Reported measurements

| compound | unit cell volume [Å³], lab-measured |
|---|---|
| Cr2CuO4 (I-42d, 28 atoms per cell, diffraction) | 284 |
| C6H7NCl2 (P21/c, 64 atoms per cell, 133 K, diffraction) | 736 |
| Sc3InB (Pm-3m, Z = 1, diffraction) | 95 |
| CuC6O4N6H4 (C2/m, 84 atoms per cell, 298 K, diffraction) | 1020 |
| AuGa2 (Fm-3m, 12 atoms per cell, 4.2 K) | 222 |
| MgIn2S4 (alloy, Fd-3m, 56 atoms per cell) | 1220 |
| Ga3Nb (D022, I4/mmm, 8 atoms per cell) | 124 |
| AgInS2 (chalcopyrite, I-42d, 16 atoms per cell, 298 K) | 378 |
| Pu (bcc, Im-3m, 2 atoms per cell) | 48 |
| BaTiSi3O9 (benitoite, P-6c2, Z = 2) | 373 |
| Mg3Pr (cubic, Fm-3m, 16 atoms per cell) | 400 |
| BPH21C6N3 (Cc, 128 atoms per cell, 158 K, diffraction) | 1110 |